Simulation summary

r2SCAN+rVV10 run on intermetallic TaPb in P4/mmm finished: mean atomic volume = 23.6 Å³ per atom
MACE-MPA-0 (machine-learned potential) run on GeC in R-3m, +2.4% biaxial strain in the (0001) plane finished: mean atomic volume = 13.4 Å³ per atom
DFT (PBEsol) run on hexagonal CdTe finished: mean atomic volume = 34.2 Å³ per atom [lab value: CdTe (F-43m): volume = 34.01 Å³/atom (diffraction)]
r2SCAN+rVV10 run on SnCs2GeBr6 in R3m finished: mean atomic volume = 36.2 Å³ per atom
r2SCAN+rVV10 run on calcium antimonide (Ca2Sb) in I4/mmm finished: mean atomic volume = 31.2 Å³ per atom [lab value: Ca2Sb (I4mm): volume = 30.04 Å³/atom (diffraction)]
DFT (PBEsol) run on rock-salt SrSe in Fm-3m finished: mean atomic volume = 29.7 Å³ per atom [lab value: volume = 30.23 Å³/atom (diffraction)]
DFT (PBEsol) run on zinc-blende InP in F-43m finished: mean atomic volume = 25.4 Å³ per atom [lab value: volume = 25.27 Å³/atom (diffraction)]
DFT (PBE) run on yttrium mercury fluoride (Y2HgF7) in C2/m finished: mean atomic volume = 14.8 Å³ per atom
DFT (PBE) run on cesium nickel palladium fluoride (Cs2NiPdF6) in Fm-3m finished: mean atomic volume = 16.2 Å³ per atom
rev-vdW-DF2 run on 3C-SiC finished: mean atomic volume = 10.5 Å³ per atom [lab value: volume = 10.35 Å³/atom (diffraction)]
optB88-vdW run on graphite (C) in P6_3/mmc, -0.5% equibiaxial strain in (0001) finished: mean atomic volume = 8.7 Å³ per atom [lab value: unstrained C (P63/mmc): volume = 8.82 Å³/atom (diffraction)]
r2SCAN+rVV10 run on Rb2SnI6 in Fm-3m finished: mean atomic volume = 42.3 Å³ per atom [lab value: volume = 43.36 Å³/atom (diffraction)]